Computed values

We ran r²SCAN on Nb₅Mn [No. 123] and found that its average volume per atom is 17 A^3/atom.

We ran HSE06+D3(BJ) on TaSn₂Se₆ [No. 12] (remark: doubtful: it includes the strain energy of another functional's geometry) and found that its E_f is -0.5 eV per atom.

We ran r2SCAN+D3(BJ) on a 2D slab of H₃CdSI₃ [No. 1] (thickness 1 layer) and found that its energy of cleavage is 0.1 J/m².

When Cu₂WS₄(001) [I4̄2m] covered by Ba₃GeO(010) [Pnma] is calculated with r2SCAN+rVV10 with HSE06 band edges, the ΔEv (Ba₃GeO relative to Cu₂WS₄) is 1.84 eV and the ΔEc (Ba₃GeO relative to Cu₂WS₄) is 0.12 eV.

When KLaO2 [P63/mmc] is calculated with optPBE-vdW, the average volume per atom is 19 A^3/atom. When KLaO2 (R-3m) is measured, the volume is 18.49 Å³/atom (diffraction).

We ran r²SCAN on Sc₃Zr₃CuTe₂ [No. 189] and found that its interband contribution to ε2 at 0.5 eV is 41, its interband contribution to ε2 at 0.75 eV is 36, its interband contribution to ε2 at 1 eV is 25, its interband contribution to ε2 at 1.25 eV is 23, its interband contribution to ε2 at 1.5 eV is 20 and its interband contribution to ε2 at 2 eV is 16.

When PbAtF [P4/nmm] is calculated with r2SCAN+rVV10, the electron band mass is 0.37 m₀.

We ran r²SCAN on Mn2C [P-31m] and found that its bulk resistivity times mean free path along the axis where the product is largest is 17.3 ×10⁻¹⁶ Ω m² and its spin polarisation of the current is 55 %.

When BaCaAsH [No. 186] is calculated with r2SCAN+rVV10, the convex hull distance ΔE_hull is 40 meV/atom, the crystal binding energy relative to isolated atoms is 3.56 eV per atom and the theoretical density is 3.77 g/cc.

When LiMnBiO [No. 51] is calculated with LDA, the largest atomic spin magnetic moment is 3.166 μB.

We ran PBEsol on LuBiO₄ [No. 14] (remark: doubtful) and found that its ε∞ (isotropic average) is 6.915 and its static refractive index n(0) averaged over directions is 2.630.

We ran HSE06 on In on Ga's site next to Li on Ga's site in beta-Ga2O3 [C2/m] (remark: another spin is within 0.1 eV) and found that its spin magnetic moment in the 0 charge state is 0 μB.

We ran r²SCAN on Sc in place of Ti at the interface of TiSi(101) on Si(001) (1.69×10¹⁴ per cm²) (remark: an idealized interface; this method failed its lab check) and found that its electron Schottky barrier height is 0.44 eV and its p-type SBH is 0.34 eV.

We ran HSE06 on CoPt7 [Fm-3m] (remark: doubtful; without LO-TO splitting) and found that its highest Γ-point phonon frequency is 206 1/cm.

When CoRuSe2 [P-4m2] is calculated with r2SCAN+rVV10, the L* is 75, the CIELAB red-green coordinate a* is -4, the b* is 6 and the CIELAB chroma C* is 8.

When CaZr₂Ir₃ [No. 123] is calculated with r²SCAN, the real permittivity ε′ at 633 nm is -3.5 and the imaginary part of the relative permittivity at 633 nm is 13.

We ran r2SCAN+rVV10 on CaZn2Si2 [C2/m] and found that its E_f is -0.3 eV per atom.

When TiIrZnGa [F-43m] is calculated with r²SCAN, the 4s-projected electron count per Ga site in the occupied bands is 1.2, the centre of gravity of the occupied Ga 4s states with respect to the top of the valence band is -7.92 eV, the 4p-projected electron count per Ga site in the occupied bands is 2.9 and the centre of gravity of the occupied Ga 4p states with respect to the top of the valence band is -4.00 eV.

We ran DD-PBE0 on KAsF6 [R-3] (-3% uniaxial strain along [0001]) and found that its calculated Eg is 12.4 eV.

We ran r²SCAN on AmClF₂ [No. 63] and found that its electron effective mass along the c axis is 12 m₀ and its electron effective mass along a is 38 m₀.

When Sc5Co4Pd [P4/mmm] is calculated with MACE-MPA-0 (machine-learned potential), the E_f is -0.5 eV per atom.

We ran r²SCAN on Ag₃Au₄In₂ [No. 12] and found that its partial DOS of Ag 4d states at EF per eV and Ag atom is 0.051, its partial DOS of Au 5d states at EF per eV and Au atom is 0.086, its partial DOS of In 5s states at EF per eV and In atom is 0.15 and its partial DOS of In 5p states at EF per eV and In atom is 0.45.

We ran r²SCAN on Sr4OF6 [P42/nmc] and found that its Froehlich coupling parameter of the electron polaron is 3.64, its Eb (electron polaron) is 186 meV, its electron polaron mass is 1.3 m₀ and its effective LO phonon energy ħω_LO is 48 meV.

When YPd₄Ga₆ [No. 187] is calculated with r²SCAN, the g(EF) is 0.35 per eV per atom.